| Formula | Symmetry | Case | Method | Remark | Result | experimental value |
|---|---|---|---|---|---|---|
| orthorhombic CsS4SiSm | No. 19 | substitutional N impurity at the S site (N_S), 4a site at x = 0.11, y = 0.25, z = 0.85, growth conditions giving the lowest defect formation energy | r2SCAN+rVV10 with HSE06 band edges | - | ΔEf(q = +1) with the Fermi energy at the VBM 1.67 eV; ΔEf(q = 0) with the Fermi energy at the VBM 2.61 eV; ΔEf(q = -1) with the Fermi energy at the VBM 3.82 eV | - |
| V2Sn | I4/mmm | (110) surface, 6.9 Å film | HSE06 | - | mean density of states in a window of roughly ±0.2 eV centred on EF 0.667 states/eV per atom | - |
| triclinic C2CoNa2O6 | No. 2 | - | r2SCAN+U | - | energy offset ΔE to the next same-spin valence band 0.18 eV | - |
| Fe4Co3 | - | (001) film, about 10 Å thick ({100} on the underlying cubic axes) | HSE06 | - | E_vac − EF 3.69 eV | - |
| rhombohedral ScSe2Y | No. 166 | - | PBEsol | - | G 38 GPa; E-modulus 99 GPa | - |
| hexagonal Hf3P2Ru3Si | No. 189 | - | r2SCAN | - | σ_abs/V for a small spherical nanoparticle in water at λ = 400–700 nm 9.9 μm²/μm³; σ_abs/V for a small spherical nanoparticle in water at λ = 700–1350 nm 4.5 μm²/μm³ | - |
| tetragonal Cu5Sc4Sr | No. 123 | - | r2SCAN | - | formation energy from the elements -0.17 eV atom⁻¹ | - |
| monoclinic Cu4MnS7Si2 | No. 5 | - | r2SCAN and PBEsol+U | signs depend on the cell's orientation | piezoelectric strain constant d34 -2.2 pC/N; piezoelectric strain constant d36 -1.1 pC/N | - |
| trigonal AlGaN3Sc | No. 156 | +5.4% [0001]/[11-20] shear strain | PBEsol | - | computed band gap 1.13 eV | - |
| rhombohedral CoRhTe6 | No. 148 | - | r2SCAN | - | imaginary dielectric function ε2 (interband only) at 3 eV 18; imaginary dielectric function ε2 (interband only) at 5 eV 3.5 | - |
| orthorhombic Ca7HfN6 | No. 72 | - | r2SCAN | - | elastic modulus c44 45.8 GPa; elastic modulus c55 38.7 GPa; elastic modulus c66 38.0 GPa | - |
| kyawthuite (BiO4Sb) | - | at T = 300 K | r2SCAN | - | upper cut-off frequency enclosing 50% of the integrated spectral thermal conductivity κ(ω) 54 1/cm; upper cut-off frequency enclosing 90% of the integrated spectral thermal conductivity κ(ω) 212 1/cm | - |
| Y6As3P2Te | C2/m | - | r2SCAN | - | G 56.9 GPa; E-modulus 139 GPa; negative ratio of transverse to axial strain 0.22; calculated density 5.29 g/cm³; bulk modulus 82.0 GPa; universal anisotropy index A^U 0.50 | - |
| monoclinic Fe4MoO15Sr5 | No. 12 | - | r2SCAN+U | - | electron effective mass 0.79 m_e | - |
| orthorhombic BaF6Te | No. 43 | - | r2SCAN | - | total (electronic + ionic) dielectric constant 7.9 | - |
| Y2PdPt4Ga3 | P-4m2 | - | r2SCAN | - | σ_abs/V for a small spherical nanoparticle in water at λ = 400–700 nm 21 μm²/μm³; σ_abs/V for a small spherical nanoparticle in water at λ = 700–1350 nm 5.7 μm²/μm³ | - |
| tetragonal Mg2PbSe4Zn | No. 121 | at the lattice parameters of Mg2HgZnSe4 | mBEEF | - | computed band gap 1.77 eV | - |
| orthorhombic C16H12Br2N4O | No. 43 | - | r2SCAN+rVV10 | - | number of electrons in occupied 2p states per N atom 3.4; nitrogen 2p band centre (filled states only, valence band top at zero) -3.69 eV; number of electrons in occupied 4p states per Br atom 5.0; bromine 4p band centre (filled states only, valence band top at zero) -2.16 eV | - |
| C13H15NO5 | P-1 | - | r2SCAN+rVV10 | - | formation energy from the elements -0.21 eV atom⁻¹ | - |
| orthorhombic perovskite CaMnO3 | - | - | Boltzmann equation in the hybrid HSE06 | without scattering by spins | κph anisotropy ratio (max/min, 300 K, HSE06-BTE) 1.07; lattice thermal conductivity along the least conductive direction at room temperature (BTE, HSE06) 8.32 W m⁻¹ K⁻¹; HSE06-BTE ⟨κl⟩ at room temperature 8.58 W m⁻¹ K⁻¹; κl,avg (HSE06, T = 300 K, grain size 50 nm) 5.3 W m⁻¹ K⁻¹ | thermal conductivity 4.15 W/(m K) (295 K) |
| tetragonal CrCu3Pt4 | No. 139 | - | r2SCAN | - | bulk modulus B 210 GPa | - |
| orthorhombic C7H5CuN3O2 | No. 62 | - | r2SCAN+rVV10 | - | first moment of the normalized copper partial phonon density of states 199 1/cm; first moment of the normalized carbon partial phonon density of states 864 1/cm; first moment of the normalized oxygen partial phonon density of states 519 1/cm; first moment of the normalized nitrogen partial phonon density of states 647 1/cm; first moment of the normalized hydrogen partial phonon density of states 1665 1/cm | - |
| CdNiPuO6 | C2/c | - | r2SCAN+U | - | absolute local spin moment on Ni including SOC 1.00 μB; absolute local spin moment on Pu including SOC 1.02 μB | - |
| tetragonal PdRuSb2Ti2 | No. 122 | - | r2SCAN | - | highest longitudinal-optic (LO) polar mode frequency 281 1/cm | - |
| orthorhombic CsNiO2 | No. 64 | - | r2SCAN+U | - | cell volume per atom 20.5 Å³/atom | - |
| triclinic Nb2PdTa7 | No. 2 | - | r2SCAN | - | elastic modulus c11 264 GPa; elastic modulus c12 158 GPa; elastic modulus c13 151 GPa; elastic modulus c22 275 GPa; elastic modulus c23 164 GPa; elastic modulus c33 287 GPa | - |
| Ba3ScIr2O9 | P-3m1 | - | r2SCAN | - | g(EF) 0.22 per eV per atom | - |
| monoclinic F6KRb5 | No. 12 | - | r2SCAN | - | electron effective mass 0.50 m_e | - |
| cubic AlLaYZn | No. 216 | - | TPSS | - | mean density of states in a window of roughly ±0.4 eV centred on EF 0.771 states/eV per atom | - |
| cubic InTe | No. 221 | - | r2SCAN+rVV10 | - | imaginary dielectric function ε2 (interband only) at 3 eV 19; imaginary dielectric function ε2 (interband only) at 5 eV 5.8 | - |
| trigonal CrPdTe2 | No. 164 | - | r2SCAN | - | maximum atomic magnetic moment μ_max 3.43 μB; μ_0M_s 0.00 T; modulus of the electron spin polarization P(EF) 0.00 %; FM stabilisation energy against the most favourable competing order -49 meV per magnetic atom | - |
| trigonal C4N5Nb5Sc4 | No. 164 | spin-orbit: if heavy | r2SCAN with the coupling to phonons | - | Sommerfeld coefficient γ (r2SCAN, SOC-corrected where applicable) 20.22 mJ/(mol K²) | - |